Calculated properties

Within DFT-r2SCAN, LiLaZr2N4 (Cmcm) is found to have an atomic volume of 12.6 Å3/atom.
O3VZn (P-1, No. 2) was studied in r2SCAN+U, where its atomic volume equals 13.7 Å3/atom.
Within r2SCAN+U, Ce3O6Rb2 (C2/m, No. 12) is found to have an atomic volume of 20.5 Å3/atom.
O6Se2Si (P21/c, No. 14) was studied in DFT-r2SCAN, where its atomic volume equals 13.1 Å3/atom.
Experiment gives unstrained CdO4U (Cmmm) a volume of 14.09 Å³/atom (diffraction). Within r2SCAN+SOC, α-CdO4U ((0001) biaxial strain, ε = +1.5%) is found to have an atomic volume of 12.7 Å3/atom.
Mo2Ta3W2 (P-1, No. 2) was studied in r2SCAN+rVV10, where its atomic volume equals 16.5 Å3/atom.
As4Tc (P-1, No. 2) was studied in DFT-r2SCAN, where its atomic volume equals 19.4 Å3/atom.
Within Stillinger-Weber (force field), CdS3Te2Zn4 (R3m, No. 160) ((11-20) biaxial strain, ε = +1.5%) is found to have an atomic volume of 24.7 Å3/atom.